DFT results

Calculations on ZrGeP4 (I4/mcm) with r²SCAN+rVV10 yield a density of 4.19 g/cm³, an energy above competing phases of 263 meV/atom, a cohesive energy of 4.34 eV/atom and a states at Fermi level of 0.16 per eV per atom.
Calculations on Mn2O4Sr (Ama2, #40) with r²SCAN+U yield a largest atomic moment of 3.30 μB, a magnetisation of 0.00 T and a lead of parallel spins over the best other order of -18 meV per magnetic atom.
With LDA, we obtain for CuIr (P4/mmm, #123) a density of states within about 0.2 eV of the Fermi level of 1.446 states/eV per atom and a mean Fermi velocity of 3.558 10⁵ m/s.
Calculations on stannite Cu2CdSnSe4 (I-42m) with r2SCAN yield a net moment of 0.00 μB/atom.
With rev-vdW-DF2, we obtain for Br4Ge2Te3 (P-3m1, #164) an energy of formation of -0.35 eV/atom.
Calculations on BF4Na (Pmn21, #31) with r2SCAN yield a bulk modulus of 25 GPa.
In experiments on B2O3 (amorphous), the density is 1.81 g/cm³ (quenched glass). In experiments on B2O3 (phase not stated), the cohesive energy is 6.18 eV per atom. Calculations on B2O3 (P32, #145) with r2SCAN yield a density of 3.15 g/cm³, an energy above competing phases of 31 meV/atom and a cohesive energy of 6.69 eV/atom.
Calculations on a neutral Ni vacancy in H2NiO2 (P-3m1) (under +0.75% of biaxial strain in the (0001) plane, 45-atom cell) with r²SCAN+rVV10 yield a net spin moment of the cell of 14 μB and a largest spin moment on one atom of 1.658 μB.
With r²SCAN+rVV10, we obtain for LuSCl (Pmmn) a shear modulus of 21.5 GPa and a Young's modulus of 52.9 GPa.
With PBEsol, of the electrons alone, at long wavelengths, we obtain for Br3GeNa (R3c, #161) a refractive index of 2.235 and a birefringence of 0.038.
Calculations on La2O10Rb2Ti3 (I4/mmm, #139) with r²SCAN+rVV10 yield a density of 5.45 g/cm³, an energy above competing phases of -25 meV/atom and a cohesive energy of 6.50 eV/atom.
Experimentally, unstrained AgCl6Cs2Sb (Fm-3m) has a volume of 30.32 Å³/atom (213 K, diffraction). Calculations on AgCl6Cs2Sb double perovskite (+1.2% biaxial strain parallel to (111)) with CHGNet 0.3.0 (machine-learned potential) yield a volume of 32.1 Å³/atom.
Calculations on Co9H4Ni7 (P-3m1, #164) with r2SCAN yield a density of 8.79 g/cm³, an energy above competing phases of 37 meV/atom, a cohesive energy of 4.20 eV/atom and a states at Fermi level of 0.70 per eV per atom.
With HSE06, we obtain for ClO4TmW (P-1, #2) (remark: 4f levels left out) a calculated least direct gap of 5.10 eV.
With r2SCAN, we obtain for Ba3CoNb2O9 (P-3m1, #164) a volume of 13.7 Å³/atom.
Calculations on IrScZn2 (Fm-3m, #225) with PBE yield a density of 9.92 g/cm³, a cohesive energy of 3.89 eV/atom and a states at Fermi level of 0.65 per eV per atom.